Experimental results

Experiments find that PrScO3 (Pnma, film, along b) has a static permittivity of 29.

Experiment gives Mg0.73Fe0.27O (Fm-3m, rocksalt solid solution, 295 K) a static permittivity of 11.8.